Calculated properties

BaIn2P2 (space group R-3m) by GGA-PBEsol -> elastic constant C44 32.45 GPa, Poisson's ratio (Hill average) 0.245, longitudinal speed of sound in a polycrystal 4.295 km/s, transverse speed of sound in a polycrystal 2.495 km/s, elastic Debye temperature 273.9 K
SrPdWO6 (space group P312) by r²SCAN (remark: signs depend on the cell's orientation) -> second-harmonic coefficient (d22) 5.46 pm/V
Be2GeS4 (space group I-4) by r²SCAN -> density 2.97 g/cm³, energy above competing phases 45 meV/atom, cohesive energy 4.15 eV/atom
Zn2SSe (space group P3m1) by r²SCAN -> computed smallest direct gap 2.092 eV
K2CaCdBi2 (space group Ibam) by r2SCAN+rVV10 -> energy above hull 2 meV/atom, cohesive energy 2.40 eV/atom, density 4.95 g/cm³, formation energy with spin-orbit coupling -0.636 eV/atom
zinc-blende AlSb, at a pressure of 1 GPa by GGA-PBEsol -> volume 28.8 Å³ per atom [experimental value: AlSb (F-43m) at ambient pressure: volume = 28.86 Å³/atom (diffraction)]
scheelite-type CaZnF4, Ca_{Zn}, at the allowed chemical potentials that minimize its formation energy by r2SCAN with HSE06 band edges -> formation energy with Fermi level at valence band top (charge +1) -1.26 eV, formation energy with Fermi level at valence band top (charge 0) 0.48 eV
TiV7 (space group R-3m), neutral V vacancy (next to 1 Ti and 7 V), 32-atom cell, Ti-rich by SOGGA (remark: doubtful: it includes the strain energy of another functional's geometry) -> defect formation energy 2.41 eV